Simulation summary

Calculations on holes in the valence band of ScAl2CON in R-3m, No. 166 with r2SCAN with spin–orbit coupling (remark: The undoped crystal's own electrons and holes change the coefficient by 10 μV/K or more up to 10¹⁹ per cm³ at 600 K and up to 10²⁰ at 900 K, and the second set's often at heavier doping and lower temperature too. Those values hang on the gap, and on giving electrons and holes the same relaxation time. r2SCAN usually makes a gap too narrow. HSE06 gives these bands a gap of 1.08 eV) yield a highest power factor over relaxation time (300 K) of 8.0 ×10¹⁰ W/(m K² s), a highest power factor over relaxation time (600 K) of 15 ×10¹⁰ W/(m K² s) and a highest power factor over relaxation time (900 K) of 21 ×10¹⁰ W/(m K² s). With MACE-MPA-0 (machine-learned potential), we obtain for UPt4Sn in F-43m, No. 216 a shear modulus (Hill average) of 48.53 GPa, a Young's modulus (Hill average) of 133.4 GPa, an elastic constant C11 of 224.3 GPa, an elastic constant C12 of 153.1 GPa, an elastic constant C44 of 59.72 GPa and a Poisson's ratio (Hill average) of 0.374. With HSE06+D3, we obtain for AgAlPo2 in I-42d a volume of 32.1 Å³/atom. Calculations on Zr3VC4 in Cmmm, No. 65 with r²SCAN yield a volume of 12.0 Å³/atom. Calculations on Fe6Al2B in Fm-3m, No. 225 with r²SCAN yield a unscreened plasma energy of free electrons of 4.88 eV, a lowest plasmon of 17.86 eV, a plasmonic quality −ε1/ε2 at 633 nm of 0.25, a sunlight absorbed by an opaque piece of 40 %, a daylight through a 10 nm film of 29 % and a mean interband ε2 from 800 to 2500 nm of 29. Calculations on Ta on the Cu site in sulvanite-type Cu3TaS4 with r2SCAN with HSE06 band edges yield a zero phonon line (electron capture at charge +1) of 1.51 eV, a relaxation energy (electron capture at charge +1) of 0.04 eV, an emission peak if radiative (electron capture at charge +1) of 1.47 eV and an emission width at 300 K (electron capture at charge +1) of 0.11 eV. Calculations on ordered BaSe0.5S0.5 in R-3m, No. 166 with r2SCAN+rVV10 yield a nearest neighbours (Ba–S) of 3.21 Å and a nearest neighbours (Ba–Se) of 3.29 Å. With r2SCAN+rVV10 and r2SCAN, we obtain for AgInTeSe in I212121 a largest longitudinal e of 0.19 C/m², a largest longitudinal d of 5.3 pC/N, a largest shear d of 11.8 pC/N, a size of hydrostatic d of 0.0 pC/N, a largest longitudinal g of 49.9 mV m/N and a largest thickness coupling k2 of 0.5 %. Calculations on Nb5Te4 in I4/m, No. 87 (under biaxial strain of +0.5% in the (001) plane) with PET-OMAD-S (machine-learned potential) yield a volume of 21.4 Å³/atom. When unstrained Nb5Te4 (I4/m) is measured, the volume is 21.63 Å³/atom (diffraction). With r²SCAN, we obtain for PtGa2Al8 in C2/m, No. 12 a mean Bader basin volume (Pt) of 38.4 Å³, a mean Bader basin volume (Ga) of 23.9 Å³ and a mean Bader basin volume (Al) of 12.9 Å³. With HSE06, we obtain for scheelite-type BaWO4 a computed widest gap near the Fermi level of 6.277 eV and a computed gap between filled and empty levels of 6.277 eV. With r²SCAN, we obtain for La3BiSn4O14 in R-3m an electron density of states mass of 0.56 m_e, an effective density of conduction states at 300 K of 1e+19 per cm³, a distance to the next conduction band of 1.21 eV, a hole mass of 2.9 m_e, a hole density of states mass of 11 m_e and an effective density of valence states at 300 K of 9.4e+20 per cm³. With r2SCAN+rVV10, we obtain for the (-1 1 1) C2H10Ga2Ge4N2O12 surface in P-1, No. 2 (Ga termination above O) an outer atoms move out from slab middle (Ga) of -1.14 Å. Calculations on BiCrCl6 in C2 with HSE06 yield a sizes of the largest moments within atomic spheres (Cr) of 2.76 μB. Calculations on Ga7AlN5As3 in P3m1, No. 156 (under biaxial strain of -3% in the (0001) plane) with HSE06 yield a density of states within about 0.4 eV of the Fermi level of 0.058 states/eV per atom, an energy relative to the unstrained cell of 23.54 meV/atom and a mean in-plane stress, positive in tension of -8.813 GPa. Calculations on a Ge–Y defect pair (Ge_Zr–Y_Zr) in m-ZrO2 with HSE06 (remark: the host may rearrange around Ge_Zr–Y_Zr(+1); the host may rearrange around Y_Zr(+1)) yield a binding energy (positive if they attract) (Fermi level at the host's own trapped hole's level) of 0.33 eV.